Simulation summary

crystal  space group  case  expt.  functional  remark  result
MoO₃  P6₃/m, No. 176  Mo self-interstitial, equilibrated with the crystal's decomposition phases  -  r2SCAN with HSE06 band edges  further charges may be stable  formation energy with Fermi level at valence band top (charge +6) -5.36 eV; formation energy with Fermi level at valence band top (charge +5) -4.17 eV; formation energy with Fermi level at valence band top (charge +4) -1.90 eV; formation energy with Fermi level at valence band top (charge +3) 0.01 eV; formation energy with Fermi level at valence band top (charge +2) 2.30 eV; formation energy with Fermi level at valence band top (charge +1) 4.49 eV
HgZnSSe  R3m  -  -  DFT-r2SCAN  -  theoretical smallest direct gap 0.152 eV
Ti7Ni6  R-3m  -  -  DFT-r2SCAN  -  formation energy -0.35 eV/atom
Rb₂LiYAt₆  Fm-3m, No. 225  -  -  r2SCAN+rVV10  -  theoretical least direct gap 2.96 eV; theoretical band gap with spin-orbit coupling 2.37 eV; theoretical least direct gap with spin-orbit coupling 2.37 eV
RbPrS₂  R-3m, No. 166  -  -  r2SCAN+rVV10  4f levels left out  gap slope with pressure -41.6 meV/GPa; theoretical gap slope with log volume 1.82 eV; theoretical least direct gap slope with log volume 2.19 eV; hydrostatic bulk modulus 43.8 GPa
Ge (110) (Fd-3m) deposited on Si₃N₄ (10-10) (P31c)  -  -  -  r2SCAN+rVV10  -  work of separation 2.20 J/m²; shortest distance across 1.86 Å; interface dipole 0.0773 eV
CaTa₂O₆  P4₂/mnm, No. 136  -  CaTa2O6 (phase not stated): band gap 4.0 eV  DFT-r2SCAN  -  r2SCAN gap without the coupling 3.14 eV
Fr₂ThF₇  C2/c, No. 15  -  -  DFT-r2SCAN  -  net spin moment (with spin-orbit coupling) 0.99 μB per formula unit
BaTcO4Br  C2/m  -  -  DFT-HSE06  -  theoretical band gap 2.12 eV
AgCuSn  I4mm  -  -  DFT-HSE06  without LO-TO splitting  highest zone-center phonon 158 cm-1
Co₂Mn₀.₇₅Ti₀.₂₅Sn  Fm-3m, No. 225  configurationally random alloy  -  DFT-r2SCAN  -  mixing energy 0.8 meV/atom; interaction parameter 0.016 eV per shared site; net spin moment 1.07 μB/atom; density 9.00 g/cm³; volume above Vegard's law 0.1 %
PbCl₂ (001) (Pnma)/CaZnF₄ (112) (I4₁/a) heterojunction  -  -  -  r2SCAN+rVV10 with HSE06 band edges  -  valence offset (film less substrate) 2.93 eV; conduction offset (film less substrate) -0.640 eV
ZnC  P-3m1, No. 164  -  -  r2SCAN+rVV10  -  formation energy 0.09 eV/atom
Ce3CuSiS7  P63  -  -  DFT-r2SCAN  -  log moment slope with log volume 0.11; hydrostatic bulk modulus 66.4 GPa
Sr₃WO₆  C2/m, No. 12  -  -  DFT-r2SCAN  -  electron Frohlich coupling 3.68; electron polaron binding 223 meV; electron polaron mass 2.8 m_e; hole Frohlich coupling 5.75; mean longitudinal polar phonon 57 meV
CdInAsS  R3m  -  -  DFT (LDA)  doubtful: the gap is so narrow that the bands may be crossed or inverted  theoretical smallest direct gap 0.018 eV
Li₂InCl₃  P-4m2, No. 115  at 4 GPa  -  DFT-r2SCAN  -  lowest optical phonon at the zone centre (negative if imaginary) 28.84 cm⁻¹; mean electronic relative permittivity 3.769; long-wavelength refractive index (mean over directions) 1.941; birefringence (extraordinary less ordinary index) -0.174
NbPt₃  Pm-3m, No. 221  ε_[001] = -0.75%, uniaxial  unstrained NbPt3 (P21/m): volume 15.35 Å³/atom (diffraction)  SOGGA  -  volume 15.2 Å³/atom
Ti₅Al₂Sn  I4/mmm, No. 139  -  -  DFT-r2SCAN  -  elastic constant (C11) 170 GPa; elastic constant (C12) 85.7 GPa; elastic constant (C13) 91.5 GPa; elastic constant (C33) 162 GPa; elastic constant (C44) 108 GPa; elastic constant (C66) 95.4 GPa
NbPt  P4/mmm, No. 123  -  -  DFT-r2SCAN  -  volume 16.1 Å³/atom
3R-CuAlO₂  -  -  density 5.104 g/cm³ (rhombohedral, X-ray)  r2SCAN+U  -  density 5.12 g/cm³; energy above competing phases -43 meV/atom
Ti₃Co₂Ag  P4/mmm, No. 123  -  -  DFT-r2SCAN  -  wavelength (dip in reflectance) 540 nm; reflectance (dip in reflectance) 43 %
TlCu₂NbS₄  Ama2, No. 40  -  -  DFT-r2SCAN  -  mean Bader basin volume (Tl) 33.0 Å³; mean Bader basin volume (Cu) 13.5 Å³; mean Bader basin volume (Nb) 13.4 Å³; mean Bader basin volume (S) 28.4 Å³
CaRu4Si2  Cmmm  -  -  DFT-r2SCAN  -  nearest neighbours (Ru–Si) 2.43 Å; nearest neighbours (Ca–Si) 3.06 Å